{"compound": "(100)-oriented orthorhombic Cd5S2Te3 surface", "space_group": "Imm2, #44", "system": "8.8 Å film", "method": "DFT (LDA)", "surface electron affinity χ [eV]": 4.24}
{"compound": "(110)-oriented tetragonal PdFeTeO6 surface", "space_group": "P42nm, #102", "system": "terminated by half a plane of O over 2 O, from the bulk band edges", "method": "DFT-r2SCAN", "surface electron affinity χ [eV]": 6.16}
{"compound": "(001)-oriented tetragonal TaMnBa2O6 surface", "space_group": "I4/mmm, #139", "system": "terminated by half a plane of Ba over O, from the bulk band edges", "method": "r²SCAN+U", "surface electron affinity χ [eV]": 2.57}
{"compound": "rhombohedral sodium indate (NaInO2)", "space_group": "R-3m, #166", "system": "(0001) surface plane, terminated by half a plane of Na over O, from the bulk band edges", "method": "DFT-r2SCAN", "surface electron affinity χ [eV]": -0.07}
{"compound": "(001)-oriented monoclinic Ca4O3F2 surface", "space_group": "C2/m, #12", "system": "14.3 Å film", "method": "DFT-r2SCAN", "surface electron affinity χ [eV]": 0.83}
{"compound": "hexagonal thallium(I) orthophosphate (Tl3PO4)", "space_group": "P63, #173", "system": "(13-40) surface plane, terminated by half a plane of Tl2O2 over 2 Tl, PO, 2 O, half a plane of Tl2O2 and 2 Tl, from the bulk band edges", "method": "DFT-HSE06", "surface electron affinity χ [eV]": 2.05}
{"compound": "MgHf2O5", "space_group": "Cmcm", "system": "(001) surface, ending in MgO over O, from the bulk band edges", "method": "DFT-HSE06", "surface electron affinity χ [eV]": 0.24}
{"compound": "(110)-oriented tetragonal Mg5SeS4 surface", "space_group": "I4/mmm, #139", "system": "terminated by Mg5SeS4 over Mg5SeS4, from the bulk band edges", "method": "DFT-r2SCAN", "surface electron affinity χ [eV]": 2.26}
{"compound": "Sn2Te5", "space_group": "C2/m", "system": "(100) surface, 11.7 Å film", "method": "DFT (LDA)", "surface electron affinity χ [eV]": 4.02}
{"compound": "(110)-oriented orthorhombic Cd2OSe surface", "space_group": "Cmc21, #36", "system": "10.8 Å film", "method": "N12", "remark": "doubtful: the cells may differ in a second way, such as a distortion that only some of them made, so their differences needn't come from the stated change", "surface electron affinity χ [eV]": 4.53}
{"compound": "BiCuOSe", "space_group": "P4/nmm", "system": "(101) surface, ending in Bi over CuO, from the bulk band edges", "method": "DFT-HSE06", "surface electron affinity χ [eV]": 3.07}
{"compound": "(10-10)-oriented trigonal Co2CdF6 surface", "space_group": "P-31m, #162", "system": "17.9 Å film", "method": "DFT-HSE06", "remark": "doubtful: the cells may be in different spin or electronic states, so their differences needn't come from the stated change", "surface electron affinity χ [eV]": 2.95}
{"compound": "(100)-oriented tetragonal ZnCd4SeTe4 surface", "space_group": "I-4m2, #119", "system": "9.0 Å film", "method": "optPBE-vdW", "surface electron affinity χ [eV]": 4.19}
{"compound": "LiCaCoH6", "space_group": "F-43m", "system": "(110) surface, 4.7 Å film", "method": "DFT-HSE06", "surface electron affinity χ [eV]": 1.66}
{"compound": "β-MoO3", "space_group": "P21/c", "system": "(010) surface, ending in O over half a plane of O and Mo, from the bulk band edges", "experiment": "MoO3 (Pnma): surface electron affinity 6.4 eV", "method": "DFT-HSE06", "surface electron affinity χ [eV]": 6.19}
{"compound": "(100)-oriented orthorhombic Zn2Cd3S2Te3 surface", "space_group": "Imm2, #44", "system": "8.6 Å film", "method": "DFT-r2SCAN", "surface electron affinity χ [eV]": 3.83}
{"compound": "(01-12)-oriented rhombohedral Al3FeZn2O8 surface", "space_group": "R-3m, #166", "system": "terminated by half a plane of Al2O4 over Zn, from the bulk band edges", "method": "DFT-HSE06", "surface electron affinity χ [eV]": 3.69}
{"compound": "(100)-oriented tetragonal SnZrO4 surface", "space_group": "I-4m2, #119", "system": "9.9 Å film", "method": "r²SCAN+D3(BJ)-ATM", "surface electron affinity χ [eV]": 3.73}
{"compound": "anhydrite (CaSO4)", "space_group": "Cmcm", "system": "(001) surface, ending in O over CaSO2, from the bulk band edges", "method": "DFT-r2SCAN", "surface electron affinity χ [eV]": 0.82}
{"compound": "(100)-oriented orthorhombic CuLa2SbS5 surface", "space_group": "Ima2, #46", "system": "terminated by half a plane of S over LaCu, from the bulk band edges", "method": "DFT-HSE06", "surface electron affinity χ [eV]": 4.25}
{"compound": "(110)-oriented trirutile-type Al2TeO6 surface", "system": "terminated by 3 O over Al4Te2O6, from the bulk band edges", "method": "DFT-HSE06", "surface electron affinity χ [eV]": 5.13}
{"compound": "(100)-oriented orthorhombic CoAc4Cl5 surface", "space_group": "Immm, #71", "system": "8.0 Å film", "method": "r²SCAN+rVV10", "surface electron affinity χ [eV]": 2.63}
{"compound": "WS2", "space_group": "P-6m2", "system": "(0001) surface, ending in S over W, S, S, W, S and S, from the bulk band edges", "experiment": "WS2 (R3m): surface electron affinity 3.62 eV (film, 1 layer, inverse photoemission with UPS)", "method": "r²SCAN+rVV10", "surface electron affinity χ [eV]": 4.12}
{"compound": "(10-1)-oriented monoclinic ScAgBaTe3 surface", "space_group": "P21/m, #11", "system": "terminated by Ba over Te, from the bulk band edges", "method": "r²SCAN+rVV10", "surface electron affinity χ [eV]": 2.24}
{"compound": "(010)-oriented monoclinic Pb4O2SBr2 surface", "space_group": "C2/m, #12", "system": "8.1 Å film", "method": "DFT-PBEsol", "surface electron affinity χ [eV]": 3.09}
{"compound": "(311)-oriented orthorhombic LaOS surface", "space_group": "Cmce, #64", "system": "terminated by O2S over La4S2, from the bulk band edges", "method": "DFT-HSE06", "surface electron affinity χ [eV]": 2.26}
{"compound": "monoclinic zinc tungsten oxide (ZnWO4)", "space_group": "P21/c, #14", "system": "(010) surface plane, 4.7 Å film", "method": "r²SCAN+SOC", "surface electron affinity χ [eV]": 4.24}
{"compound": "LaCrTeO6", "space_group": "P-31c", "system": "(10-12) surface, ending in 2 O over 2 O and CrTe, from the bulk band edges", "method": "r²SCAN+U", "surface electron affinity χ [eV]": 3.16}
{"compound": "(110)-oriented tetragonal Mo2WO6 surface", "space_group": "P42/mnm, #136", "system": "terminated by O over 2 O, from the bulk band edges", "method": "DFT-HSE06", "surface electron affinity χ [eV]": 4.70}
{"compound": "(110)-oriented orthorhombic GaCuTeSe surface", "space_group": "I212121, #24", "system": "terminated by CuGaTe2 over CuGaSe2, from the bulk band edges", "method": "r²SCAN+rVV10", "surface electron affinity χ [eV]": 4.35}
{"compound": "monoclinic In2Sb4Te9", "space_group": "Cm, #8", "system": "sheet, 1 layer", "method": "r²SCAN+D3(BJ)", "remark": "doubtful", "surface electron affinity χ [eV]": 4.60}
{"compound": "monoclinic ScLiI4", "space_group": "C2/m, #12", "system": "sheet, 1 layer", "method": "TM", "surface electron affinity χ [eV]": 4.48}